{"formula": "Zr2NiSn", "sg": "No. 11", "xc": "MACE-MPA-0 (machine-learned potential)", "lowest ω_opt(Γ) (< 0 if imaginary) [1/cm]": 62.58}
{"formula": "orthorhombic lanthanum scandate", "sg": "No. 62", "case": "+2.4% uniaxial deformation along [010]", "xc": "r²SCAN", "lowest ω_opt(Γ) (< 0 if imaginary) [1/cm]": 91.67, "average electronic part of the relative permittivity": 4.620, "directionally averaged long-wavelength refractive index": 2.149, "expt.": "LaScO3 (Pnma): refractive index 2.11 (film, ellipsometry at 400 nm)"}
{"formula": "V4ZnC2S", "sg": "No. 187", "xc": "SevenNet-0 (machine-learned potential)", "lowest ω_opt(Γ) (< 0 if imaginary) [1/cm]": 66.32}
{"formula": "Nb3Au", "sg": "No. 223", "case": "(110) in-plane biaxial strain of +1%", "xc": "PET-MAD-S 1.6 (machine-learned potential)", "lowest ω_opt(Γ) (< 0 if imaginary) [1/cm]": 44.05}